First-principles data

- Er3PdSn3 in C2/m, (113) surface: r2SCAN meta-GGA vacuum work function 4.05 eV
- monoclinic AsNiS₄ in C2/m, monoclinic: r2SCAN meta-GGA density of states N(E) averaged over approximately EF ± 0.2 eV 0.555 states/eV per atom
- orthorhombic AsNiY₂ in Amm2, orthorhombic: r2SCAN meta-GGA bulk modulus K 91 GPa
- rhombohedral Al in R3̄m, rhombohedral: DFT-LDA computed bandgap energy 0.00 eV [measured: Al (phase not stated): band gap = 0 eV (a metal, no gap)]
- tetragonal Au₄Mn in I4/m, tetragonal: DFT (PBEsol) lowest Γ-point phonon frequency excluding acoustic modes (imaginary reported as negative) 68.91 cm⁻¹
- rhombohedral Au₃BiInSn in R3, rhombohedral: DFT (PBEsol) enthalpy of formation -0.07 eV/atom
- I4/mmm NbGa3(001) on I41/amd TiO2(112): r2SCAN+rVV10 (remark: this method failed a lab check: work of separation) separation work 1.43 J/m²
- orthorhombic CaF₇HfTl in Cmcm, orthorhombic: r2SCAN meta-GGA energy above the convex hull 0.0 meV per atom, atomisation energy per atom 5.41 eV/atom, density 5.69 g/cm³, formation energy per atom including spin-orbit coupling -3.717 eV/atom
- orthorhombic Co₂Y₂Zr in Immm, orthorhombic: r2SCAN meta-GGA partial DOS of Y 4d states at EF per eV and Y atom 0.61, partial DOS of Zr 4d states at EF per eV and Zr atom 0.91, partial DOS of Co 3d states at EF per eV and Co atom 0.71
- monoclinic Br₆Cu₂Sb in C2/m, monoclinic: r2SCAN+rVV10 magnetic polarization J 0.044 T, spin polarization ratio at the Fermi level -98 %
- orthorhombic Os₂Si₃ in Pbcn, orthorhombic: rev-vdW-DF2 atomic volume 14.2 Å³ per atom [measured: volume = 13.74 Å³/atom (diffraction)]
- cubic CoFe₂Ge in F4̄3m, cubic: r2SCAN meta-GGA average energy of a set of vacancies 0.38 eV